{"compound": "K4Mg4Sb3P", "space_group": "I4mm", "method": "PBEsol", "V/N [A^3/atom]": 29.8}
{"compound": "NaCl-type lanthanum monosulphide", "experiment": "volume = 24.24 Å³/atom (diffraction)", "method": "PBEsol+D3(BJ)", "V/N [A^3/atom]": 23.6}